Computed values

Crystal; Space group; System; Functional; Remark; Result; experiment
Ti2Co2Al; Immm; -; r2SCAN meta-GGA; -; computed E_g 0.00 eV; -
orthorhombic YMg6Cu6; Immm; -; r2SCAN meta-GGA; -; "CIE 1976 lightness 87; colour parameter a* 1; color parameter b* 17; chroma (C*_ab) 17"; -
rhombohedral In4BSb5; R3m; -; SCAN+rVV10; -; heat of formation 0.13 eV/atom; -
orthorhombic Cs2Sn2O3; Pnma; -; r2SCAN+rVV10; -; "hole effective mass along c 2.5 m₀; hole eff. mass (a direction) 3.2 m₀; m_h* along b 6.7 m₀"; -
tetragonal GdInAl3; I4mm; -; DFT (PBEsol); not the ground state; total magnetic moment per atom 1.39 μB/atom; -
YNi6Si4; P-6m2; -; r2SCAN meta-GGA; -; "N_4d(E_F) of Y in states/(eV·Y atom) 0.63; N_3d(E_F) of Ni in states/(eV·Ni atom) 0.52; N_3p(E_F) of Si in states/(eV·Si atom) 0.29"; -
wurtzite zinc(II) oxide; P63mc; (10-10) in-plane biaxial strain of -2.4%; r2SCAN meta-GGA; without LO-TO splitting; ω_max(Γ) 551 cm⁻¹; unstrained ZnO (P63mc): highest zone-centre phonon 551.7 cm⁻¹ (single crystal, 10 K, inelastic neutron scattering)
tetragonal TaRhPt2; P4/mmm; -; SevenNet-l3i5 (machine-learned potential); -; lowest zone-center optical phonon frequency (negative if imaginary) 50.77 cm⁻¹; -
orthorhombic MnCo3Ga2; Cmmm; neutral Co-site vacancy (V_Co) (14-fold site), 24-atom supercell, elemental reference states; r2SCAN meta-GGA; -; formation enthalpy 0.59 eV; -
orthorhombic BaLaCuS3; Pnma; (100) face, top layer S, then S (out of LaS), La (out of LaS) and Cu, from the bulk band edges; r2SCAN meta-GGA; -; VBM depth below vacuum 6.54 eV; -
orthorhombic KFeCl3; Pnma; -; r2SCAN+U and HSE06; -; "strongest infrared line wavenumber 172 cm⁻¹; IR intensity of the most intense mode 148 km/mol; total infrared intensity 682 km/mol; largest ω_LO among the polar modes 314 cm⁻¹"; -
cubic TmMg(100)/trigonal Si3N4(10-10) junction; -; -; r2SCAN+rVV10; -; "shortest nearest-neighbour distance across the interface 2.15 Å; interface dipole barrier -1.44 eV"; -
SiO2; Cmcm; -; r2SCAN meta-GGA; -; bulk modulus 93.5 GPa; SiO2 (amorphous, fused quartz): bulk modulus 36.5 GPa (approximate)
Ca2YPtO6; P21/c; -; HSE06 hybrid DFT; -; "largest unsigned sphere-projected magnetic moment among platinum sites 0.40 μB; largest unsigned sphere-projected magnetic moment among oxygen sites 0.11 μB"; -
Zr12AgIn3; P4/mmm; -; r2SCAN meta-GGA; -; "CIE 1976 lightness 80; colour parameter a* 0.00; color parameter b* 5; chroma (C*_ab) 5"; -
triclinic Ba3Nb2O2(PO4)4; P-1; -; r2SCAN with HSE06 band edges; only lower bounds; n-type doping limit (E_CBM − E_F) 0.15 eV; -
cubic SrMg3Zn12S16; I-43m; (100) face; r2SCAN meta-GGA; -; γ_surf 0.97 J m⁻²; -
LaMnSi3; I4mm; -; r2SCAN meta-GGA; -; density of states N(E) averaged over approximately E_F ± 0.2 eV 0.548 states/eV per atom; -
gamma-palladium chloride; -; positive charge carriers (holes); HSE06+SOC; -; "Seebeck coefficient at 900 K and a carrier concentration of 1e+18 cm⁻³ 743 uV/K; Seebeck coefficient at 900 K and a carrier concentration of 1e+19 cm⁻³ 545 uV/K; Seebeck coefficient at 900 K and a carrier concentration of 1e+20 cm⁻³ 351 uV/K; Seebeck coefficient at 900 K and a carrier concentration of 1e+21 cm⁻³ 181 uV/K"; -
Y2Pt3InSi4; P-4m2; -; r2SCAN meta-GGA; -; "N_4d(E_F) of Y in states/(eV·Y atom) 0.41; N_5d(E_F) of Pt in states/(eV·Pt atom) 0.15; N_5s(E_F) of In in states/(eV·In atom) 0.023; N_5p(E_F) of In in states/(eV·In atom) 0.12; N_3p(E_F) of Si in states/(eV·Si atom) 0.19"; -
Al0.3125Ga0.6875Sb/Al0.4375Ga0.5625Sb interface, strained to GaSb (001); -; -; HSE06+SOC; -; "electron barrier from Al0.3125Ga0.6875Sb into Al0.4375Ga0.5625Sb 0.083 eV; hole barrier from Al0.3125Ga0.6875Sb into Al0.4375Ga0.5625Sb 0.053 eV; computed E_g(Al0.3125Ga0.6875Sb) 0.984 eV; computed E_g(Al0.4375Ga0.5625Sb) 1.120 eV"; -
P63mc CdSe(0001)A on Pnma Ca2Si(100), fit 3; -; -; r2SCAN+rVV10 with HSE06 band edges; -; "hole barrier from CdSe into Ca2Si -1.18 eV; electron barrier from Ca2Si into CdSe -0.398 eV"; -
monoclinic Ag2Al2Se3S; C2; electron transport; r2SCAN+SOC; -; "Seebeck coefficient at room temperature and a carrier concentration of 1e+18 cm⁻³ -280 uV/K; Seebeck coefficient at room temperature and a carrier concentration of 1e+19 cm⁻³ -111 uV/K; Seebeck coefficient at room temperature and a carrier concentration of 1e+20 cm⁻³ -29 uV/K"; -
hexagonal Mn2InC; P63/mmc; -; r2SCAN meta-GGA; -; total magnetic moment per atom 0.00 μB/atom; -